* BiPSe₄ (space group C2/c, #15): r2SCAN+rVV10 average volume per atom 30 Å³/atom
* Ga₃AlPSb₃ (space group Cm, #8): MACE-MPA-0 (machine-learned potential) average volume per atom 27 Å³/atom
* In₄SnO₈ (space group C2/m, #12): DFT-r2SCAN average volume per atom 14 Å³/atom
* AlVO₄ (space group F4̄3m, #216): DFT-r2SCAN average volume per atom 21 Å³/atom
* NiCoPuO6 (space group P-31c): r2SCAN+U average volume per atom 11 Å³/atom
* MgO (space group I4/m): BEEF-vdW average volume per atom 15 Å³/atom [experiment: MgO (Fm-3m): volume 9.35 Å³/atom (300 K, diffraction)]
* KPb2OsO6 (space group P21/c): DFT-r2SCAN average volume per atom 16 Å³/atom
* BaAu₂SiTe₃Se (space group P1, #1), -0.8% uniaxial strain along [100]: DFT-r2SCAN average volume per atom 32 Å³/atom
* FeW₂O₆ (space group P1̄, #2): r2SCAN+U average volume per atom 12 Å³/atom
* V₆PdSn (space group P3, #143): DFT-PBEsol average volume per atom 14 Å³/atom
* Mg₃HfNi₈ (space group R3m, #160): DFT-r2SCAN average volume per atom 13 Å³/atom
* CrPd₂Cu₂ (space group C2/m, #12): DFT-r2SCAN average volume per atom 14 Å³/atom
* Pt₅RhTe₁₂ (space group C2/m, #12): r2SCAN+rVV10 average volume per atom 26 Å³/atom
* TaWRu₄Pt₂ (space group C2/m, #12): PET-MAD-S 1.6 (machine-learned potential) average volume per atom 15 Å³/atom
* Sn (space group Pbam, #55): DFT-r2SCAN average volume per atom 37 Å³/atom [experiment: Sn (I41/amd): volume 27.05 Å³/atom (diffraction)]
* BaHfAsPO8 (space group Cm), +2.4% biaxial strain in the (100) plane: PET-OMat-S (machine-learned potential) average volume per atom 17 Å³/atom